Calculated properties

Within HSE, a N(P) center in LiMnPO₅ (#2) (1 out of 4) is found to have an a of 5.019 angstrom, a b of 5.145 angstrom, a unit cell dimension c of 6.743 angstrom, an average bond length at the dopant site (4 nearest neighbors) of 1.375 angstrom and a relative change in volume per atom of -3.183 %. Within r²SCAN, Ba₅TiN₄F₂ (#38) is found to have an energy above the convex hull of 83 meV atom⁻¹, an atomization energy per atom of 4.74 eV atom⁻¹ and a mass per unit volume of 5.44 g cm⁻³. Ti₆ZnBi (#200) was studied in r²SCAN, where its Ti–Ti nearest-neighbor distance equals 2.49 angstrom, its nearest-neighbour bond length d(Ti–Zn) equals 2.88 angstrom and its nearest-neighbour bond length d(Ti–Bi) equals 2.93 angstrom. Within r2SCAN with HSE06 band edges, Mg vacancy in Mg6ZrO8 (Fm-3m) (remark: The perfect crystal gains by a distortion that a defect or a carrier set off in another calculation, so it is probably unstable at 0 K, and these numbers are for the undistorted form) is found to have a luminescence band width at 300 K for capture of an electron by the defect with charge -1 of 0.74 eV. K₄La₃PuTe₈ (#166) was studied in r2SCAN+rVV10 shifted to the HSE06 gap, where its computed absorption onset relative to the band gap equals 0.23 eV, its direct absorption onset at α = 10 μm⁻¹ equals 3.36 eV, its optical absorption coefficient for vertical transitions at a wavelength of 589 nm equals 0.61 per μm and its ideal solar cell efficiency for a 0.5 μm thick absorber with direct absorption only equals 15.2 %. Within r²SCAN, NaGaS₂ (#164) is found to have a computed lowest direct band-gap energy E_dir of 2.379 eV. Within r2SCAN+U, AgMo₃O₆(PO₄)₂ (#11) is found to have a principal EFG component V_zz at the Ag site of -0.77 ×10²¹ V/m² and a quadrupole asymmetry parameter for silver of 0.24. Within r2SCAN+rVV10 shifted to the HSE06 gap, RbPrTe₄ (#125) is found to have a RI (long-wavelength limit) of 2.93, a high-frequency dielectric constant of 8.60, a refractive index at 589 nm of 4.09, a Δn(λ → ∞) of 0.775, an optical birefringence at 589 nm of 1.867 and a direct absorption onset at α = 1 μm⁻¹ of 1.88 eV. Within r²SCAN, Th₂Mn₁₂P₇ (#174) is found to have a 3p-projected electron count per P site in the occupied bands of 3.9 and a centre of gravity of the occupied P 3p states with respect to the Fermi energy of -4.74 eV. Within r2SCAN with HSE06 band edges, Co₃Lu deposited on a-HfO₂ (remark: a learned potential made the glass; doubtful) is found to have a φ_Bp of 4.262 eV. Within r²SCAN, TiMoN₂ (#194) is found to have a formation energy from the elements of -1.12 eV atom⁻¹. Ba₂As₆O₁₁ (#1) was studied in r²SCAN, where its hole Fröhlich coupling constant equals 8.27 and its effective longitudinal optical phonon frequency equals 38 meV. PdPt2Ag (P4/mmm) was studied in r²SCAN, where its real part of the relative permittivity at 633 nm equals -17 and its imaginary permittivity ε″ at 633 nm equals 18. Within LDA, Mn₃Co₂ (#15) is found to have a density of states within about 0.2 eV of the Fermi energy of 1.344 states/eV per atom. Within r2SCAN+U, Ag₃NiF₇ (#12) is found to have an energy above the convex hull of 55 meV atom⁻¹ and a mass per unit volume of 5.80 g cm⁻³. Ca₉In₃N₂ (#164) was studied in r²SCAN, where its number of interstitial electrons per formula unit equals 0.47. Within r2SCAN+rVV10, RaAgBr₃ (#12) is found to have a principal EFG component V_zz at the Ag site of -4.69 ×10²¹ V/m², a quadrupole asymmetry parameter for silver of 0.92, a principal EFG component V_zz at the Ra site of -13.8 ×10²¹ V/m² and a quadrupole asymmetry parameter for radium of 0.80. Cs₉Tl₄O₃ (#197) was studied in r²SCAN, where its net spin moment with SOC equals 0.00 μB per formula unit. Within r2SCAN+U, AcCrO₃ (#221) is found to have a magnetic moment per atom of 0.00 μB/atom. Lu7YO12 (I212121) was studied in r²SCAN, where its energy above the convex hull equals 2 meV atom⁻¹, its atomization energy per atom equals 7.29 eV atom⁻¹ and its mass per unit volume equals 8.92 g cm⁻³. SrCu₂Au₁₀ (#69) was studied in r²SCAN, where its computed bandgap equals 0.00 eV. YOF (P63/mmc) was studied in EV93, where its computed lowest direct band-gap energy E_dir equals 4.652 eV. In the lab, YOF (R-3m) shows a band gap of 7.2 eV (powder). NiFeV₄O₁₂ (#5) was studied in r2SCAN+U, where its on-site magnetic moment m_Ni equals 1.70 μ_B and its on-site magnetic moment m_Fe equals 3.43 μ_B. amorphous Y0.8Sc0.2O1.09N0.27 on GaN was studied in r2SCAN with hybrid band edges (remark: a learned potential made the glass; this method failed a lab check: barrier for electrons), where its conduction band offset (Y₀.₈Sc₀.₂O₁.₀₉N₀.₂₇ relative to GaN) equals 1.543 eV. Sc₆Ga₂Al (#71) was studied in r²SCAN, where its unscreened intraband plasma energy equals 1.22 eV, its minimum principal-axis bare plasma energy ħω_p,min equals 1.02 eV, its energy of the lowest plasmon mode equals 13.79 eV, its localized surface plasmon resonance quality factor −ε_1/ε_2 at 633 nm equals 0.23, its total solar absorptance of an opaque surface equals 43 % and its T_vis of a 10 nm film equals 30 %. beta-CsBiS₂ (#14) was studied in r2SCAN+rVV10, where its G equals 10.5 GPa, its Young's modulus equals 27.1 GPa, its Poisson ratio (ν) equals 0.29, its mass per unit volume equals 5.07 g cm⁻³, its bulk modulus equals 20.7 GPa and its universal anisotropy index A^U equals 0.84. Within r2SCAN+U and r2SCAN+U+rVV10, C4H14N2O10Te2V2 (P-1) is found to have a high-frequency dielectric constant of 3.47, an ε_ion of 6.07, a refractive index of 1.86, a birefringence of 0.232, a normal-incidence reflectivity from ε_∞ of 0.091 and an electronic polarizability volume of 35.4 Å³ per formula unit. LiSr₂Pt₂Al (#72) was studied in r²SCAN, where its imaginary part of the dielectric constant due to interband transitions at 0.5 eV equals 49, its imaginary part of the dielectric constant due to interband transitions at 0.75 eV equals 40, its imaginary part of the dielectric constant due to interband transitions at 1 eV equals 28, its imaginary part of the dielectric constant due to interband transitions at 1.25 eV equals 26, its imaginary part of the dielectric constant due to interband transitions at 1.5 eV equals 27 and its imaginary part of the dielectric constant due to interband transitions at 2 eV equals 14. Within HSEsol, BeAl₃As₃Se (#31) is found to have a computed bandgap of 2.40 eV. Within r²SCAN, Ti₃Tc₂Ag (#123) is found to have a Drude plasma energy ħΩ_p of 4.06 eV, a v_F,rms of 3.72 ×10⁵ m/s, a product of electrical resistivity ρ and carrier mean free path λ of 11.9 ×10⁻¹⁶ Ω m², a ħω_p,min of 3.90 eV, a maximum Drude plasma frequency of 4.37 eV and a ρλ product along the best axis of 10.6 ×10⁻¹⁶ Ω m². A Hᵢ center in SrAg₂SiS₄ (#23) was studied in r2SCAN with HSE06 band edges, where its trap level E_t − E_v (+/-) equals 0.42 eV and its trap depth E_c − E_t (+/-) equals 1.29 eV. Within GGA-PBEsol, ordered Cs₁.₅Rb₀.₅Te (#115) is found to have a static ε_r of 6.2.